Computed values

| compound | space group | system | method | result | expt. |
|---|---|---|---|---|---|
| monoclinic AgHgPuO$_5$ | C2/c | - | r2SCAN meta-GGA | nearest neighbours (Pu–O) 1.80 Å; nearest neighbours (Hg–O) 2.00 Å; nearest neighbours (Ag–O) 2.20 Å | - |
| P3121 BeF2(10-11) on Pm-3m CsCl(110) | - | - | r2SCAN+rVV10 with HSE06 band edges | valence offset (film less substrate) -5.40 eV; conduction offset (film less substrate) -0.92 eV | - |
| CsHgZnF6 | Imma | - | r2SCAN meta-GGA | formation energy -2.13 eV per atom | - |
| monoclinic Bi$_2$SbSe$_4$ | C2/m | - | r2SCAN+rVV10 | volume 30.1 Å³ per atom | - |
| hexagonal RbScO$_2$ | P6$_3$/mmc | - | BEEF-vdW | lowest optical phonon at the zone centre (negative if imaginary) 65.62 cm⁻¹ | - |
| tetragonal FeNiAl$_2$ | P4/mmm | (110) facet, top layer FeNi, then 2 Al | r2SCAN meta-GGA | work function 4.23 eV | - |
| HfZrSe4 | C2/m | (100) surface, ending in 2 Se over HfZr | r2SCAN+rVV10 | calculated gap at face 0.59 eV | - |
| monoclinic NbPt$_8$Ga$_2$ | C2/m | - | r2SCAN meta-GGA | nearest neighbours (Pt–Ga) 2.54 Å; nearest neighbours (Nb–Pt) 2.71 Å | - |
| BaNbF6 | R-3m | - | r2SCAN meta-GGA | magnetisation 0.096 T | - |
| monoclinic SrCuSbS$_3$ | P2$_1$/m | - | r2SCAN meta-GGA | energy above hull 85 meV/atom; cohesive energy 3.82 eV/atom; density 4.46 g/cm³; formation energy with spin-orbit coupling -0.961 eV/atom | - |
| orthorhombic AgBiOSe | Pca2$_1$ | - | HSE06 hybrid DFT | calculated least direct gap 1.71 eV; calculated band gap with spin-orbit coupling 1.13 eV; calculated least direct gap with spin-orbit coupling 1.37 eV | AgBiOSe (P4/nmm): band gap 0.96 eV (powder, optical characterization) |
| orthorhombic TaRu | Cmmm | - | r2SCAN meta-GGA | interband ε2 (0.5 eV) 23; interband ε2 (0.75 eV) 17; interband ε2 (1 eV) 21; interband ε2 (1.25 eV) 30; interband ε2 (1.5 eV) 29; interband ε2 (2 eV) 25 | - |
| tetragonal scheelite BVO | I4$_1$/a | point defect H$_{i}$ | r2SCAN with HSE06 band edges | unpaired electrons (charge +1) 0.00; unpaired electrons (charge 0) 1 | - |
| monoclinic PtTe$_5$ | P2/m | - | PBEsol with the coupling to phonons | Sommerfeld coefficient γ 6.56 mJ/(mol K²) | - |
| orthorhombic PbHf$_2$O$_6$ | Pbcn | - | r2SCAN meta-GGA | density 9.56 g/cm³; energy above competing phases 28 meV/atom; cohesive energy 6.45 eV/atom | - |
| triclinic C$_{16}$H$_{13}$NO$_4$S | P$\bar{1}$ | - | r2SCAN + SOC | r2SCAN gap with the coupling 2.77 eV | - |
| orthorhombic Ca$_3$In$_2$As$_4$ | Pnnm | neutral point defect V$_{As}$, site 4g at 0.26 0.57 0, As-rich | r2SCAN+rVV10 | unrelaxed formation energy 2.75 eV; change of net moment 1 μB | - |
| tetragonal Ta$_2$NbAu$_2$ | I4/mmm | - | r2SCAN meta-GGA | quadrupole coupling size (Nb) 54.3 MHz; highest NQR line (Nb) 9.04 MHz | - |
| Zr8NiCu3 | P4/mmm | - | r2SCAN meta-GGA | mean Bader charge (Ni) -1.43 e; mean Bader charge (Cu) -1.24 e | - |
| orthorhombic BaCdGeS$_4$ | Fdd2 | - | r2SCAN+rVV10 | electrons per atom (filled shells, Ge 4p) 2.2; electrons per atom (filled shells, S 3p) 4.9; band centre from the valence band top (filled shells, S 3p) -1.56 eV | - |
| La2Pd2In | P4/mbm | - | DFT (PBEsol) | density of states within about 0.2 eV of the Fermi level 0.578 states/eV per atom; shear modulus (Hill average) 29.70 GPa; Young's modulus (Hill average) 79.31 GPa; elastic constant C11 108.0 GPa; elastic constant C12 61.19 GPa; elastic constant C13 68.71 GPa | - |
| orthorhombic C$_2$H$_8$Cl$_2$MnN$_4$O$_2$ | Iba2 | - | r2SCAN+rVV10 | quadrupole coupling size (Cl) 9.30 MHz; highest NQR line (Cl) 4.83 MHz | - |
| YSn3 | Pm-3m | on the lattice of USn3 | PBEsol+SOC | density of states within about 0.2 eV of the Fermi level 0.533 states/eV per atom | - |
| rhombohedral EuNi$_2$V$_2$O$_8$ | R$\bar{3}$ | - | r2SCAN+U | electrons per atom (filled shells, Eu 5d) 0.7; band centre from the valence band top (filled shells, Eu 5d) -5.59 eV; electrons per atom (filled shells, Eu 4f) 6.9; band centre from the valence band top (filled shells, Eu 4f) -0.08 eV; electrons per atom (filled shells, Ni 3d) 8.2; band centre from the valence band top (filled shells, Ni 3d) -5.30 eV | - |